Computed values

r²SCAN+rVV10 with HSE06 band edges gives P21/c ZnAs2(100) on R-3m NaInS2(10-14) a hole barrier from ZnAs2 into NaInS2 of 1.92 eV and an electron barrier from NaInS2 into ZnAs2 of -0.01 eV.

r²SCAN+rVV10 gives GdRbS2 (R-3m) (for T = 600 K) a frequency at which the normalised accumulated lattice thermal conductivity reaches 50% of 54 cm⁻¹ and a frequency at which the normalised accumulated lattice thermal conductivity reaches 90% of 104 cm⁻¹.

PBE gives AuRbCl4 (C2/c) a mean atomic volume of 32.8 Å³ per atom. Measurements on AuRbCl4 (C2/c) find a volume of 29.33 Å³/atom (diffraction).

r²SCAN+U gives MnTaO4 (P-1) a cv at 298 K of 0.371 J/(g K).

r2SCAN predicts that In3ZnY3 (C2/m) has a n(Y 4d) per atom summed over filled states of 2.0, an occupied Y 4d band center relative to the Fermi level of -1.64 eV, a n(Zn 3d) per atom summed over filled states of 9.9, an occupied Zn 3d band center relative to the Fermi level of -7.45 eV, a n(In 5s) per atom summed over filled states of 1.2 and an occupied In 5s band center relative to the Fermi level of -5.80 eV.

rVV10 gives a Se_S center (next to 2 Mo and 1 Zr) in MoWZr2S8 (Pmm2) (substituted fraction x = 1/16) a substitution energy E_sub of 0.43 eV.

r2SCAN predicts that a (001)-oriented Ta3K4O10 surface (I4/mmm) has a surface formation energy of 0.23 J m-2.

HSE06 predicts that NbSnCl6 (C2/m) has a calculated bandgap energy of 1.05 eV.